DFT results

Calculations on PtCd2Ga (#194) with DFT-r2SCAN yield a mean Pt Bader volume of 22.5 Å3, a mean Cd Bader volume of 18.1 Å3 and a mean Ga Bader volume of 15.4 Å3. Calculations on Ca2MgRh5B2 (#127) with DFT-r2SCAN yield a minimum rhodium–boron bond distance d_min of 2.17 Å, a minimum calcium–boron bond distance d_min of 2.76 Å and a minimum magnesium–rhodium bond distance d_min of 2.76 Å. In experiments on EuC2 (C2/c), the highest zone-centre phonon is 1837 cm⁻¹ (powder, Raman). Calculations on europium dicarbide (#139) with DFT-PBEsol (remark: without LO-TO splitting) yield a highest-frequency Γ mode without LO–TO splitting of 1730 cm^-1. Calculations on Gd3NbO7 (#7) with DFT-r2SCAN yield a formation energy from the elements of -3.44 eV per atom. Calculations on RbFeCl3 (C2/c) with r²SCAN+U shifted to the HSE06 gap yield a refractive index in the long-wavelength limit of 1.73, an optical dielectric constant of 2.99, a refractive index n (λ = 589 nm) of 1.76, a Δn(λ → ∞) of 0.041, a birefringence at a wavelength of 589 nm of 0.048 and an Abbe number Vd of 36. Calculations on N on O's site in delafossite LaCuO2 (R-3m) with r²SCAN with HSE06 band edges yield a number of unpaired spins in charge state +1 of 2, a number of unpaired spins in charge state 0 of 1 and a number of unpaired spins in charge state -1 of 0.00. With r²SCAN+U, we obtain for the (100) surface of SrNi2V2O8 (I41cd) (ending in V over O) a position of filled surface states above the valence band edge of 0.50 eV, an offset of the empty surface band minimum below the bulk CBM of 0.12 eV and an average surface stress (fxx + fyy)/2 (positive in tension) of 3.9 N/m. Calculations on Li3MnV(P2O7)2 (#1) with r²SCAN+U yield a 2p orbital population per O atom (occupied states) of 5.1 and an occupied O 2p band centre relative to the VBM of -4.45 eV. Experiment gives HfO2 (phase not stated) a smallest direct gap of 5.9 eV and a density of 10.2 g/cm³. Calculations on hafnium(IV) oxide (#215) (spin-unpolarized) with r²SCAN0 yield a calculated direct gap Eg^dir of 7.26 eV and a ρ_calc of 10.79 g/cm^3. With DFT (LDA), we obtain for HfNbW2N4 (#156) a volume of 10.3 Å3/atom. With HSE06+SOC, we obtain for the interface of AlSb with In0.25Ga0.75As0.5Sb0.5, strained to GaSb (110) an Ec(In0.25Ga0.75As0.5Sb0.5) - Ec(AlSb) of -1.082 eV, an Ev(AlSb) - Ev(In0.25Ga0.75As0.5Sb0.5) of -0.202 eV, a calculated bandgap of AlSb of 1.433 eV and a calculated bandgap of In0.25Ga0.75As0.5Sb0.5 of 0.149 eV. With DFT-r2SCAN, we obtain for ScAgGe2 (#123) a 3d orbital population per Sc atom (occupied states) of 2.0, a normalized first moment of the occupied Sc 3d projected density of states about EF of -2.36 eV, a 4d orbital population per Ag atom (occupied states) of 9.8, a normalized first moment of the occupied Ag 4d projected density of states about EF of -5.36 eV, a 4s orbital population per Ge atom (occupied states) of 1.6 and a normalized first moment of the occupied Ge 4s projected density of states about EF of -8.51 eV. With DFT-r2SCAN, we obtain for CaAu3 (#194) a perceptual lightness L* of 87, a CIELAB a* of -2, a b* (CIELAB color) of 17 and a colour coordinate C* (CIELAB) of 17. With r²SCAN+rVV10, we obtain for RbMg2Cd2As3 (#166) a magnitude of the Mg quadrupole coupling constant of 7.44 MHz, a highest NQR transition frequency for Mg of 2.23 MHz, a principal component of the electric field gradient at the cadmium site of 18.0 ×10²¹ V/m² and a quadrupole asymmetry parameter for cadmium of 0.00. Calculations on Y2MnNiGe4 (#38) with DFT-r2SCAN yield a 4d orbital population per Y atom (occupied states) of 2.1, a normalized first moment of the occupied Y 4d projected density of states about EF of -2.78 eV, a 3d orbital population per Mn atom (occupied states) of 5.7, a normalized first moment of the occupied Mn 3d projected density of states about EF of -2.95 eV, a 3d orbital population per Ni atom (occupied states) of 8.9 and a normalized first moment of the occupied Ni 3d projected density of states about EF of -2.42 eV. With r²SCAN+U, we obtain for Mg3Cr4(PO4)6 (#2) a CBM effective mass of 5.90 mₑ.